alpha-pentalithium aluminate by DFT-HSE06 -> calculated direct band gap 6.65 eV, calculated fundamental gap including spin–orbit effects 6.63 eV
iridium disulphide [No. 2] by DFT-HSE06 -> calculated direct band gap 1.05 eV, calculated fundamental gap including spin–orbit effects 0.61 eV, calculated direct band gap with SOC 1.07 eV [experiment: IrS2 (Pnma): optical gap 0.9 eV (298 K); IrS2 (orthorhombic, Pnma): optical gap 0.9 eV (polycrystal, p-type)]
YSbSe3 [No. 11] by DFT-HSE06 -> calculated direct band gap 1.75 eV, calculated fundamental gap including spin–orbit effects 1.27 eV, calculated direct band gap with SOC 1.69 eV
K2Ce(PO4)2 [I41/amd] by PBE0 -> calculated direct band gap 4.05 eV [experiment: K2Ce(PO4)2 (P21/c): band gap 2.46 eV (optical absorption)]
Sr4NiO6 [R-3c] by DFT-HSE06 -> calculated direct band gap 2.89 eV, calculated fundamental gap including spin–orbit effects 2.89 eV
Nb2MnMg2O8 [No. 15] by DFT-HSE06 -> calculated direct band gap 3.85 eV
CaK2H3F [No. 71] by DFT-HSE06 -> calculated direct band gap 4.51 eV, calculated fundamental gap including spin–orbit effects 4.43 eV
K2MoO6Se [No. 14] by DFT-HSE06 -> calculated direct band gap 4.81 eV, calculated fundamental gap including spin–orbit effects 4.77 eV
Ca2Ba2Sb2O [No. 139] by DFT-HSE06 -> calculated direct band gap 0.95 eV, calculated fundamental gap including spin–orbit effects 0.72 eV, calculated direct band gap with SOC 0.72 eV
Rb2Mg(H2P2O7)2·2H2O [P-1] by DFT-r2SCAN -> calculated direct band gap 6.16 eV
C8H12Cd2O11 [No. 2] by DFT-HSE06 -> calculated direct band gap 6.16 eV, calculated fundamental gap including spin–orbit effects 6.16 eV
ZrSnGe2O7 [C2] by DFT-r2SCAN -> calculated direct band gap 3.41 eV, calculated fundamental gap including spin–orbit effects 3.30 eV
C4H12N6O3 [No. 2] by r2SCAN+rVV10 -> calculated direct band gap 3.79 eV
Ca3PbTe4 [Pmmm] by DFT-HSE06 -> calculated direct band gap 2.14 eV
Nb3WP6O24 [No. 146] by r2SCAN+U -> calculated direct band gap 0.93 eV, calculated fundamental gap including spin–orbit effects 0.78 eV
Rh3K2S4 [No. 69] by DFT-HSE06 -> calculated direct band gap 1.64 eV
NaEuS2O8 [No. 11] by DFT-HSE06 -> calculated direct band gap 2.61 eV
SnHfO4 [No. 51] by DFT-HSE06 -> calculated direct band gap 3.63 eV, calculated fundamental gap including spin–orbit effects 3.63 eV, calculated density 8.12 g/cc, formation energy ΔE_cp relative to the most competing phases 20 meV atom⁻¹
cesium hexafluorobromate(V) [No. 148] by DFT-HSE06 -> calculated direct band gap 5.26 eV, calculated fundamental gap including spin–orbit effects 5.03 eV, calculated direct band gap with SOC 5.03 eV
EuCs2P4O12 [No. 82] by DFT-HSE06 -> calculated direct band gap 3.18 eV
In14PdGe6S28 [No. 2] by r2SCANh -> calculated direct band gap 1.72 eV, calculated density 4.49 g/cc, formation energy ΔE_cp relative to the most competing phases 104 meV atom⁻¹
C14H15NO2 [P21] by r2SCAN+rVV10 -> calculated direct band gap 3.50 eV
CuLi6B4O10 [No. 2] by DFT-HSE06 -> calculated direct band gap 4.94 eV
AgBS4O14 [No. 14] by DFT-HSE06 -> calculated direct band gap 5.93 eV, calculated fundamental gap including spin–orbit effects 5.81 eV, calculated direct band gap with SOC 5.81 eV
Zn5Se3Cl4 [No. 12] by DFT-HSE06 -> calculated direct band gap 3.31 eV, calculated density 3.70 g/cc, formation energy ΔE_cp relative to the most competing phases 18 meV atom⁻¹
Ba5Bi2O2 [P4/mmm] by DFT-HSE06 -> calculated direct band gap 0.71 eV
Cr9Fe3SrO19 [No. 194] by DFT-HSE06 -> calculated direct band gap 1.84 eV
BaY2CuO5 [Pnma] by r2SCAN0 -> calculated direct band gap 5.29 eV
PdCaBa3O6 [No. 167] by DFT-r2SCAN -> calculated direct band gap 2.18 eV
SiTeS [No. 14] by HSE06+D3 -> calculated direct band gap 2.60 eV, calculated density 3.84 g/cc, formation energy ΔE_cp relative to the most competing phases 36 meV atom⁻¹
GaSc2S4 [No. 12] by DFT-r2SCAN -> calculated direct band gap 1.42 eV
Tl2U3O20I4 [No. 2] by DFT-HSE06 -> calculated direct band gap 3.68 eV, calculated fundamental gap including spin–orbit effects 3.34 eV, calculated direct band gap with SOC 3.34 eV